Task: estimate the r2SCAN+U result for CoUO4 (Imma, orthorhombic).
Answer: Néel transition temperature 10 K, magnetic transition temperature (MFA) 15 K, Weiss temperature 2.5 K, magnon bandwidth W 3.8 meV, maximum magnon velocity 1.2 km/s and minimum spin-wave velocity 0.51 km/s
In experiments on CoUO4 (Imma), the Néel temperature is 12 K (orthorhombic) and the Curie-Weiss temperature is -23 K.

Q: What does r²SCAN give for Sc2FeAl (P4/mmm, tetragonal)?
A: The Néel transition temperature is 869 K, the magnetic transition temperature (MFA) is 1230 K and the Weiss temperature is 1130 K.

Task: estimate the r2SCAN+U result for CrVAsO6 (P42nm, tetragonal).
Answer: Néel transition temperature 91 K, magnetic transition temperature (MFA) 179 K, Weiss temperature -34 K, magnon bandwidth W 91 meV, maximum magnon velocity 11 km/s and minimum spin-wave velocity 6.6 km/s

Task: estimate the r2SCAN+U result for La2NiGeO6 (C2/m, monoclinic).
Answer: Néel transition temperature 14 K, magnetic transition temperature (MFA) 27 K, Weiss temperature -54 K, magnon bandwidth W 11 meV, maximum magnon velocity 6.5 km/s and minimum spin-wave velocity 1.1 km/s

Task: estimate the r²SCAN result for HfMnIrAl (I-4m2, tetragonal).
Answer: Néel transition temperature 487 K, magnetic transition temperature (MFA) 663 K, Weiss temperature -790 K, magnon bandwidth W 113 meV and maximum magnon velocity 48 km/s

Q: What does r2SCAN+U give for Ba2CoGe2O7 (P-421m, tetragonal)?
A: The Néel transition temperature is 6.2 K, the magnetic transition temperature (MFA) is 12 K, the Weiss temperature is -12 K, the magnon bandwidth W is 2.0 meV, the maximum magnon velocity is 1.3 km/s and the minimum spin-wave velocity is 0.19 km/s.
In the lab, it shows a Néel temperature of 6.7 K (roughly, by neutron diffraction, on a single crystal).

Q: What does r²SCAN give for Sc2HfFe (Cmcm, orthorhombic)?
A: The Néel transition temperature is 528 K, the magnetic transition temperature (MFA) is 681 K, the magnon bandwidth W is 241 meV and the minimum spin-wave velocity is 43 km/s.

Q: What does r²SCAN give for Ba2SrFe2O6 (I4/mmm, tetragonal)?
A: The Néel transition temperature is 385 K, the magnetic transition temperature (MFA) is 746 K, the Weiss temperature is -716 K, the magnon bandwidth W is 83 meV and the maximum magnon velocity is 35 km/s.